Simulation summary

| formula | space group | system | theory | calculated E_gap [eV] | experiment |
|---|---|---|---|---|---|
| rhombohedral cadmium titanate | - | - | HSE06 | 4.7 | CdTiO3 (R-3): band gap 4.0 eV (film, 151.04 nm, UV-Vis transmission) |
| β-RhLiO2 | - | - | r²SCAN | 1.9 | - |
| rhombohedral YRbS2 | R-3m | - | GW (G0W0 from r²SCAN) | 4.1 | YRbS2 (R-3m): band gap 4.04 eV (doped, band edge in photoluminescence excitation) |
| cubic PtTiSi | F-43m | keeping the HfPtSi lattice | HSE06 | 1.6 | - |